[r²SCAN] B2 LaZn: calculated E_gap = 0.00 eV; vs lab value: band gap = 0 eV (B2, a metal, no gap)
[GGA-PBEsol] Ti₈W [#139]: lowest ω_opt(Γ) (< 0 if imaginary) = -93.88 cm⁻¹
[r²SCAN+rVV10] AuGaSe₂ [#121]: electron band mass = 0.51 m0
[r²SCAN+SOC] AgPt₂S₄ [#10], CB electrons (remark: The undoped crystal's own electrons and holes change the coefficient by 10 μV/K or more up to 10¹⁸ per cm³ at 600 K and up to 10¹⁹ at 900 K, and the second set's often at heavier doping and lower temperature too. Those values hang on the gap, and on giving electrons and holes the same relaxation time. r2SCAN usually makes a gap too narrow. HSE06 gives these bands a gap of 1.12 eV): thermoelectric power (TEP) at 300 K with doping of 1e+18 per cubic centimetre = -433 μV K⁻¹, thermoelectric power (TEP) at 300 K with doping of 1e+19 per cubic centimetre = -244 μV K⁻¹, thermoelectric power (TEP) at 300 K with doping of 1e+20 per cubic centimetre = -103 μV K⁻¹, thermoelectric power (TEP) at 300 K with doping of 1e+21 per cubic centimetre = -39 μV K⁻¹
[r²SCAN] La₂HfO₅ [#15]: La phonon band center = 137 cm⁻¹, Hf phonon band center = 156 cm⁻¹, O phonon band center = 381 cm⁻¹
[r²SCAN] Y₄Rh₂Ir [#166]: lightness (L*) = 77, a* value = 4, b* = 12, CIE 1976 a,b chroma = 12
[r²SCAN] TaFeRuGe [F-43m]: stiffness coefficient c11 = 281 GPa, stiffness coefficient c12 = 194 GPa, stiffness coefficient c44 = 95.6 GPa
[GGA-PBEsol] NbZrCN [R3m]: lowest ω_opt(Γ) (< 0 if imaginary) = 157.9 cm⁻¹
[DD-r²SCANH+SOC] Cu₂Ga₂Se₃Te [#5]: calculated smallest direct gap = 1.144 eV
[r²SCAN+U] quadruple perovskite CaCu3Fe4O12 [Im-3]: Ca 3d projected DOS at the Fermi level (states/eV per Ca atom) = 0.005, Cu 3d projected DOS at the Fermi level (states/eV per Cu atom) = 0.035, Fe 3d projected DOS at the Fermi level (states/eV per Fe atom) = 0.10, O 2p projected DOS at the Fermi level (states/eV per O atom) = 0.11
[GGA-PBEsol] TaWCo₄ [#186]: lowest ω_opt(Γ) (< 0 if imaginary) = 46.01 cm⁻¹
[DD-RSH-CAM] kyanite-type Al₂GeO₅, Ge interstitial (remark: further charges may be stable): (+4/+2) CTL above the VBM = 4.73 eV, (+4/+2) CTL below the CBM = 3.39 eV, (+2/0) CTL above the VBM = 6.19 eV, (+2/0) CTL below the CBM = 1.93 eV
[MACE-MPA-0 (machine-learned potential)] Li₅CuO₄ [#12], -1.5% biaxial strain in the (100) plane, other dimensions held: lowest ω_opt(Γ) (< 0 if imaginary) = 243.0 cm⁻¹
[r²SCAN+rVV10] Y₂TeS [#160]: occupied S 3p band center relative to the Fermi level = -5.79 eV
[r²SCAN] Ca₂Fe₂As₂N [#12]: stiffness coefficient c11 = 146 GPa, stiffness coefficient c12 = 34.4 GPa, stiffness coefficient c13 = 40.0 GPa, stiffness coefficient c22 = 133 GPa, stiffness coefficient c23 = 50.2 GPa, stiffness coefficient c33 = 103 GPa
[PBEsol+SOC] BaPtSn₃ [#107]: plasma frequency along the a axis = 4.1 eV, c-axis plasma frequency = 3.5 eV
[r²SCAN] La2Rh2Ir3B4 [Fmmm]: real part of the dielectric function at 633 nm = 2.6, imaginary permittivity ε″ at 633 nm = 22
[r²SCAN] SrNiGe2 [Cmcm]: 3d orbital population per Ni atom (occupied states) = 8.9, occupied Ni 3d band center relative to the Fermi level = -2.01 eV, 4s orbital population per Ge atom (occupied states) = 1.5, occupied Ge 4s band center relative to the Fermi level = -8.59 eV, 4p orbital population per Ge atom (occupied states) = 3.2, occupied Ge 4p band center relative to the Fermi level = -2.77 eV
[r²SCAN+rVV10] CuHg2GaTe4 [I-42m], at 300 K: intragranular κ_lat along the a axis (grain size 100 nm) = 1.1 W m-1 K-1, κL along b in a single 100 nm grain = 1.1 W m-1 K-1, grain-interior phonon thermal conductivity parallel to c at 100 nm grain size = 0.65 W m-1 K-1
[r²SCAN] La₃Zn₂Ge₂ [#71]: bulk modulus B0 = 65 GPa
[r²SCAN] ScAsO3 [C2/c]: bulk modulus B0 = 83 GPa
[r²SCAN] Zr2Pd2Zn3 [C2/m]: NN Zn–Zn separation = 2.46 Å, distance between the nearest palladium and zinc atoms = 2.57 Å, distance between the nearest zirconium and palladium atoms = 2.77 Å
[GGA-PBEsol] zircon-type YVO₄, +3% shear strain between [001] and [100]: lowest ω_opt(Γ) (< 0 if imaginary) = 88.33 cm⁻¹
[PET-OMAD-S (machine-learned potential)] LiNbO3-type MgTiO₃ [#161]: C44 = 69.34 GPa, ν (Hill average) = 0.299, longitudinal acoustic velocity (polycrystalline average) = 8.288 km/s, transverse acoustic velocity vT in polycrystalline form = 4.440 km/s, ΘD (elastic) = 682.0 K; vs lab value: MgTiO3 (R-3): Debye temperature = 687 K (from elastic constants, from the density and sound velocities measured by Liebermann); MgTiO3 (ilmenite structure, R-3): longitudinal speed of sound = 8.38 km/s (polycrystal), transverse speed of sound = 4.49 km/s (polycrystal)